| Compound | Symmetry | System | Theory | Remark | Result | lab value |
|---|---|---|---|---|---|---|
| tetragonal TlGaSe<sub>2</sub>(100) slab | I4/mcm | slab thickness = 3.9 Å | DFT (LDA) | - | surface energy 0.33 J/m2 | - |
| Ba2Pt | P-3m1 | - | r²SCAN+rVV10 | - | density 5.73 g/cm³; energy above competing phases 17 meV/atom; cohesive energy 4.18 eV/atom; states at Fermi level 0.50 per eV per atom | - |
| ReRuSiP | Pmc21 | - | DFT-r2SCAN | - | shear modulus 125 GPa; Young's modulus 319 GPa | - |
| tetragonal MgMoO<sub>4</sub> | I4<sub>1</sub>/amd | - | DFT-r2SCAN | - | calculated band gap 4.12 eV | MgMoO4 (C2/m): optical gap 4.97 eV (the energy at which the edge's Urbach tails converge, from 100 to 500 K, by optical absorption, on a single crystal) |
| monoclinic VO<sub>2</sub>F | Cc | - | r²SCAN, static, by perturbation theory | - | powder's static d 25.16 pm/V; static d for like polarisations in the best direction 49.91 pm/V | - |
| InCl | Cmcm | - | r²SCAN+rVV10 | - | magnetic moment 0.00 μB/atom | - |
| purple plague (AuAl<sub>2</sub>) | Fm-3m | - | PET-OMat-S (machine-learned potential) | - | volume 18.5 Å³/atom | volume 18.00 Å³/atom (diffraction) |
| cubic BaSnO<sub>3</sub> | Pm-3m | - | DFT-PBE | - | density 6.93 g/cm³; cohesive energy 5.05 eV/atom | density 7.24 g/cm³ |
| chalcopyrite AgGaSe<sub>2</sub> | - | - | DFT-r2SCAN | - | volume 24.9 Å³/atom | volume 24.26 Å³/atom (diffraction) |
| ScZrF7 | P-421m | element: F, temperature: 800, vacancies: 0 | PET-MAD, by classical dynamics | from simulated cells that differ widely | log10 of F's tracer diffusion coefficient (or its upper limit) at 800 K in the perfect crystal, in dynamics under a universal potential -5.81 cm²/s; log10 of F's ionic conductivity (or its upper limit) at 800 K in the perfect crystal, in dynamics under a universal potential -1.03 S/cm; activation energy of F's diffusion in the perfect crystal, in dynamics under a universal potential 0.28 eV | - |
| orthorhombic WMoGeSi | Pmm2 | - | DFT-PBEsol | - | lowest optical phonon at the zone centre (negative if imaginary) 98.45 cm⁻¹; electron-phonon coupling constant λ 0.241; electrons' mean free path at 300 K 11.88 nm | - |
| cubic ordered Zr<sub>0.75</sub>Ti<sub>0.25</sub>C | Pm-3m | - | DFT-PBEsol | - | longitudinal speed of sound in a polycrystal 8.584 km/s; transverse speed of sound in a polycrystal 5.198 km/s; elastic Debye temperature 744.7 K | - |
| hexagonal LiCdBO<sub>3</sub> | - | - | DFT-r2SCAN | without LO-TO splitting | highest zone-center phonon 1325 cm-1 | - |
| cubic GaAs | - | -2.4% uniaxial strain parallel to [110] | PET-OMAD-S (machine-learned potential) | - | volume 22.4 Å³/atom | unstrained GaAs (F-43m): volume 22.59 Å³/atom (diffraction) |
| tetragonal CuAlCl<sub>4</sub> | P-42c | - | r²SCAN+D4 | - | density 2.71 g/cm³; energy above competing phases 1 meV/atom | - |
| tetragonal La<sub>2</sub>Al | I4/mcm | - | PBEsol with the coupling to phonons | - | Sommerfeld coefficient γ 15.68 mJ/(mol K²) | - |
| rhombohedral LiTaS<sub>2</sub> | R3m | temperature: 300 | DFT-r2SCAN | - | lattice thermal conductivity in its best direction at 300 K by the Boltzmann equation in r2SCAN 14.24 W/(m K); lattice thermal conductivity in r2SCAN at 300 K in the worst direction 2.10 W/(m K); ratio of the lattice thermal conductivity in r2SCAN at 300 K in the best direction to that in the worst 6.8; mean lattice thermal conductivity with one isotope of each element at 300 K by the Boltzmann equation in r2SCAN 10.25 W/(m K); mean width of the phonons, as a share of their frequency, in r2SCAN at 300 K 1.8 %; share of the lattice thermal conductivity that is tunnelling between modes at 300 K by the Boltzmann equation in r2SCAN 1 % | - |
| Mn2Fe2Si | P212121 | - | DFT-r2SCAN | - | density 6.54 g/cm³; cohesive energy 4.23 eV/atom; states at Fermi level 0.468 per eV per atom | - |
| orthorhombic ThReB<sub>4</sub> | Cmmm | - | DFT-r2SCAN | - | calculated band gap 0.00 eV | - |
| tetragonal SrLa<sub>4</sub>Bi<sub>4</sub>Te | I4/mmm | - | DFT-r2SCAN | - | magnetic moment 0.00 μB/atom | - |
| orthorhombic BaPd<sub>5</sub>Pb<sub>3</sub> | Cmcm | spin-paired calculation | DFT-r2SCAN | - | density 10.36 g/cm³; cohesive energy 3.87 eV/atom; states at Fermi level 0.44 per eV per atom | - |
| Lu2ZnS4 | Fd-3m | on the lattice of Lu2CdS4 | DFT-PBE | - | calculated smallest direct gap 0.877 eV | unstrained Lu2ZnS4 (olivine type, Pnma): band gap 3.7 eV |
| tetragonal KH<sub>2</sub>I<sub>2</sub> | P-4m2 | - | DFT-r2SCAN | - | density 3.39 g/cm³; energy above competing phases 27 meV/atom; cohesive energy 2.27 eV/atom | - |
| B11 ZrAg | P4/nmm | pressure: 9 GPa | optB88-vdW | - | volume 18.8 Å³/atom | ZrAg (P4/nmm) at ambient pressure: volume 19.85 Å³/atom (diffraction) |